DFT results

Calculations on Cu5Au6Ga [Immm] with r²SCAN yield a volume of 14.8 Å³ per atom. Calculations on Sb7Te [R-3m] with r2SCAN+rVV10 yield a volume of 30.1 Å³ per atom. Calculations on Ga4Ti4Ta3NbO24 [Pm] with r2SCAN+rVV10 yield a volume of 10.7 Å³ per atom. With PET-OMAD-S+D3(BJ) (machine-learned potential), we obtain for Cs4CdAs2 [R-3m] a volume of 42.9 Å³ per atom. Calculations on WMoAuAl5 [Pmm2] with r2SCAN-L yield a volume of 15.1 Å³ per atom. With r2SCAN+rVV10, we obtain for CdAlAsSe [Pmm2] a volume of 25.3 Å³ per atom. Calculations on TiNi6Si4 [P-6m2] with r2SCAN+rVV10 yield a volume of 11.6 Å³ per atom. With r²SCAN, we obtain for Bi2PdO4 [I4cm] a volume of 16.5 Å³ per atom. Experiment gives it a volume of 15.69 Å³/atom (diffraction). Calculations on CuPd2 [I4/mmm] with LDA yield a volume of 13.1 Å³ per atom. With PET-OMat-S (machine-learned potential), we obtain for cadmium cyanamide [R-3m] (+0.75% uniaxial strain along [11-20]) a volume of 13.8 Å³ per atom. Experimentally, unstrained CdCN2 (R-3m) has a volume of 13.10 Å³/atom (diffraction). Calculations on CoSnGe [P21] with r²SCAN yield a volume of 20.6 Å³ per atom. Calculations on FrCsAgTlCl6 [F-43m] with PBEsol yield a volume of 28.9 Å³ per atom. With r2SCAN+U, we obtain for LiPu4O12 [P-1] a volume of 15.4 Å³ per atom. Calculations on V3Au2 [I4/mmm] with r²SCAN yield a volume of 15.2 Å³ per atom. Calculations on ScNi6P4 [P-6m2] with r²SCAN yield a volume of 11.8 Å³ per atom. Calculations on MgCdSSe [Pmc21] with r²SCAN yield a volume of 25.7 Å³ per atom.